Compound & Space group & System & Method & Remark & Result & measured \\
\hline
trigonal Fe$_{3}$As$_{2}$ & P$\bar{3}$m1 & on the lattice of Ru3As2 & PBEsol+DMFT & - & electronic specific heat coefficient 102.35 mJ/(mol K²) & - \\
cubic Fe$_{9}$Se$_{8}$ & Fm$\bar{3}$m & - & PBEsol+DMFT & - & electronic specific heat coefficient 547.1 mJ/(mol K²) & - \\
orthorhombic LaRuC$_{2}$ & Cmcm & - & r2SCAN & - & E$_{hull}$ 26 meV/atom; atomization energy per atom 6.63 eV atom⁻¹; DOS at the Fermi level 0.51 per eV per atom; bare electronic specific heat coefficient γ 4.84 mJ/(mol K²); volumetric mass density 7.64 g/cc & - \\
Sr2Au3As & Imm2 & - & r²SCAN, harmonic & - & ratio of upper to lower edge energy of the lowest-energy phonon gap with the r2SCAN meta-GGA (taken as 1 if gapless) 1.18; r2SCAN ZPE 17.4 meV/atom; S$_{vib}$(298 K, r2SCAN) 286.2 J/(mol K) & - \\
rock-salt scandium monosulfide & - & spin-orbit: if heavy & r²SCAN with the coupling to phonons & - & Sommerfeld coefficient γ (r2SCAN, SOC-corrected where applicable) 4.51 mJ/(mol K²) & Sommerfeld coefficient = 5.16 mJ/(mol K²) (below 9 K, from the specific heat, on a polycrystal) \\
monoclinic Cs$_{2}$Rb$_{2}$KSb$_{2}$As$_{2}$ & C2/m & - & r²SCAN+rVV10 & - & E$_{hull}$ 11 meV/atom; atomization energy per atom 2.35 eV atom⁻¹; DOS at the Fermi level 0.27 per eV per atom; bare electronic specific heat coefficient γ 5.67 mJ/(mol K²); volumetric mass density 4.05 g/cc; formation energy per atom including spin-orbit coupling -0.590 eV atom⁻¹ & - \\
CuMnO3F & Imma & - & r2SCAN & - & E$_{hull}$ 105 meV/atom; atomization energy per atom 4.25 eV atom⁻¹; DOS at the Fermi level 0.08 per eV per atom; bare electronic specific heat coefficient γ 1.08 mJ/(mol K²); volumetric mass density 5.41 g/cc & - \\
orthorhombic CdSnSbAs & I2$_{1}$2$_{1}$2$_{1}$ & - & r²SCAN+rVV10 & - & vibrational entropy S$_{vib}$ at T = 50 K 32.8 J/(mol K); vibrational entropy S$_{vib}$ at T = 100 K 73.6 J/(mol K); vibrational entropy S$_{vib}$ at T = 200 K 132.0 J/(mol K); vibrational entropy S$_{vib}$ at T = 298 K 169.6 J/(mol K); vibrational entropy S$_{vib}$ at T = 600 K 238.0 J/(mol K); vibrational entropy S$_{vib}$ at T = 1000 K 288.4 J/(mol K) & - \\
monoclinic Nb$_{2}$RhSi$_{2}$ & C2/m & - & r2SCAN & - & E$_{hull}$ 57 meV/atom; atomization energy per atom 6.29 eV atom⁻¹; DOS at the Fermi level 0.36 per eV per atom; bare electronic specific heat coefficient γ 4.20 mJ/(mol K²); volumetric mass density 7.58 g/cc & - \\
hexagonal SrZn$_{3}$Sb$_{3}$ & P6$_{3}$/m & - & r²SCAN+rVV10 & - & E$_{hull}$ 104 meV/atom; atomization energy per atom 2.53 eV atom⁻¹; DOS at the Fermi level 0.35 per eV per atom; bare electronic specific heat coefficient γ 5.81 mJ/(mol K²); volumetric mass density 5.17 g/cc; formation energy per atom including spin-orbit coupling -0.340 eV atom⁻¹ & - \\
hexagonal lanthanum bromide (LaBr3) & P6$_{3}$/m & - & r²SCAN+rVV10 & - & vibrational entropy S$_{vib}$ at T = 50 K 26.4 J/(mol K); vibrational entropy S$_{vib}$ at T = 100 K 72.0 J/(mol K); vibrational entropy S$_{vib}$ at T = 200 K 133.6 J/(mol K); vibrational entropy S$_{vib}$ at T = 298 K 172.0 J/(mol K); vibrational entropy S$_{vib}$ at T = 600 K 240.8 J/(mol K); vibrational entropy S$_{vib}$ at T = 1000 K 291.6 J/(mol K) & standard entropy = 177.82 J/(mol K) (298 K) \\
monoclinic Ag$_{2}$MgMnO$_{4}$ & P2/m & - & r²SCAN+U & - & vibrational entropy S$_{vib}$ at T = 50 K 13.6 J/(mol K); vibrational entropy S$_{vib}$ at T = 100 K 43.2 J/(mol K); vibrational entropy S$_{vib}$ at T = 200 K 105.6 J/(mol K); vibrational entropy S$_{vib}$ at T = 298 K 160.8 J/(mol K); vibrational entropy S$_{vib}$ at T = 600 K 280.8 J/(mol K); vibrational entropy S$_{vib}$ at T = 1000 K 378.4 J/(mol K) & - \\
Ca3Ni2Sn3 & Cmcm & - & r2SCAN & - & E$_{hull}$ 8 meV/atom; atomization energy per atom 3.72 eV atom⁻¹; DOS at the Fermi level 0.68 per eV per atom; bare electronic specific heat coefficient γ 12.80 mJ/(mol K²); volumetric mass density 5.30 g/cc; formation energy per atom including spin-orbit coupling -0.557 eV atom⁻¹ & - \\
triclinic Pd$_{4}$Cu$_{2}$Al & P1 & - & r2SCAN & - & E$_{hull}$ 85 meV/atom; atomization energy per atom 4.34 eV atom⁻¹; DOS at the Fermi level 0.32 per eV per atom; bare electronic specific heat coefficient γ 5.25 mJ/(mol K²); volumetric mass density 9.97 g/cc & - \\
orthorhombic Fe$_{2}$Co$_{3}$Ni & Cmmm & - & r2SCAN & - & E$_{hull}$ 55 meV/atom; atomization energy per atom 4.79 eV atom⁻¹; DOS at the Fermi level 0.60 per eV per atom; bare electronic specific heat coefficient γ 8.52 mJ/(mol K²); volumetric mass density 8.60 g/cc & - \\
rhombohedral LaYSb$_{2}$ & R$\bar{3}$m & - & r²SCAN+rVV10 & - & E$_{hull}$ 6 meV/atom; atomization energy per atom 5.00 eV atom⁻¹; DOS at the Fermi level 0.10 per eV per atom; bare electronic specific heat coefficient γ 0.96 mJ/(mol K²); volumetric mass density 6.09 g/cc; formation energy per atom including spin-orbit coupling -1.461 eV atom⁻¹ & - \\
ScV3B8 & P6/mmm & - & r2SCAN & - & E$_{hull}$ 0.0 meV/atom; atomization energy per atom 6.46 eV atom⁻¹; DOS at the Fermi level 0.29 per eV per atom; bare electronic specific heat coefficient γ 8.2 mJ/(mol K²); volumetric mass density 4.77 g/cc & - \\
Sr4IrAu & P4/mmm & - & r2SCAN & - & E$_{hull}$ 40 meV/atom; atomization energy per atom 3.34 eV atom⁻¹; DOS at the Fermi level 0.14 per eV per atom; bare electronic specific heat coefficient γ 2.04 mJ/(mol K²); volumetric mass density 6.05 g/cc; formation energy per atom including spin-orbit coupling -0.375 eV atom⁻¹ & - \\
tetragonal Ti$_{2}$In$_{5}$ & P4/mbm & (100) surface, 5.0 Å film & PBEsol+DMFT & - & electronic specific heat coefficient 46.067 mJ/(mol K²) & - \\
a-Ge$_{0.33}$Te$_{0.14}$Se$_{0.53}$ & - & - & r²SCAN+rVV10 & a learned potential made the glass & vibrational entropy at 300 K 4.94 k_B per atom; energy of zero-point motion 27.0 meV/atom & - \\
tetragonal Sr$_{2}$Mn$_{2}$O$_{5}$ & P4/mmm & - & r²SCAN+U & - & E$_{hull}$ 68 meV/atom; DOS at the Fermi level 0.02 per eV per atom; bare electronic specific heat coefficient γ 0.54 mJ/(mol K²); volumetric mass density 5.25 g/cc & - \\
tetragonal Sr$_{3}$Mg$_{2}$ & P4/mmm & - & r2SCAN & - & E$_{hull}$ 34 meV/atom; atomization energy per atom 1.79 eV atom⁻¹; DOS at the Fermi level 0.96 per eV per atom; bare electronic specific heat coefficient γ 11.30 mJ/(mol K²); volumetric mass density 2.53 g/cc & - \\
trigonal PtAgSn$_{2}$ & P$\bar{3}$m1 & - & r2SCAN & - & E$_{hull}$ 49 meV/atom; atomization energy per atom 4.05 eV atom⁻¹; DOS at the Fermi level 0.36 per eV per atom; bare electronic specific heat coefficient γ 3.36 mJ/(mol K²); volumetric mass density 10.3 g/cc; formation energy per atom including spin-orbit coupling -0.264 eV atom⁻¹ & - \\
a-Zn$_{0.49}$Ge$_{0.22}$Hf$_{0.17}$Sn$_{0.12}$O$_{1.51}$ & - & - & r²SCAN+rVV10 & a learned potential made the glass & vibrational entropy at 300 K 2.54 k_B per atom; energy of zero-point motion 66.5 meV/atom & - \\
trigonal CoPt$_{2}$Ni$_{3}$ & P3m1 & (11$\bar{2}$0) surface, 3.9 Å film & PBEsol+DMFT & - & electronic specific heat coefficient 151.08 mJ/(mol K²) & - \\
CaRh2O6 & P-31m & - & PBEsol+DMFT & - & electronic specific heat coefficient 33.615 mJ/(mol K²) & - \\
K7Fe5S10 & C2/c & - & r²SCAN+rVV10 & - & vibrational entropy S$_{vib}$ at T = 50 K 90 J/(mol K); vibrational entropy S$_{vib}$ at T = 100 K 264 J/(mol K); vibrational entropy S$_{vib}$ at T = 200 K 546 J/(mol K); vibrational entropy S$_{vib}$ at T = 298 K 741 J/(mol K); vibrational entropy S$_{vib}$ at T = 600 K 1109 J/(mol K); vibrational entropy S$_{vib}$ at T = 1000 K 1384 J/(mol K) & - \\
La2B3C2 & P2/m & - & r2SCAN & - & E$_{hull}$ 35 meV/atom; atomization energy per atom 6.44 eV atom⁻¹; DOS at the Fermi level 0.37 per eV per atom; bare electronic specific heat coefficient γ 6.09 mJ/(mol K²); volumetric mass density 5.32 g/cc & - \\
Zn3Al13 & Amm2 & - & r2SCAN & - & E$_{hull}$ 27 meV/atom; atomization energy per atom 3.17 eV atom⁻¹; DOS at the Fermi level 0.32 per eV per atom; bare electronic specific heat coefficient γ 12.2 mJ/(mol K²); volumetric mass density 3.61 g/cc & - \\
rhombohedral Ba$_{4}$LuMn$_{3}$O$_{12}$ & R$\bar{3}$m & - & r²SCAN+U & - & E$_{hull}$ 1 meV/atom; DOS at the Fermi level 0.51 per eV per atom; bare electronic specific heat coefficient γ 24.2 mJ/(mol K²); volumetric mass density 6.57 g/cc & - \\
tetragonal lanthanum dicarbide (LaC2) & - & - & r²SCAN, harmonic, at constant volume & - & harmonic heat capacity C$_{V}$ at 298 K (r2SCAN) 58.5 J/(mol K) & - \\
MoPt2-type CrNi$_{2}$ & - & - & PBEsol & - & minimum optical phonon frequency ω$_{min}$ at the Γ point (imaginary modes negative) 191.6 1/cm; mean linear thermal expansivity at 300 K 10.03 ×10⁻⁶ K⁻¹; mean Gruneisen parameter ⟨γ⟩ (300 K) 2.118; C$_{P}$(T = 300 K) 70.98 J/(mol K); third-law entropy at 298.15 K 78.09 J/(mol K) & - \\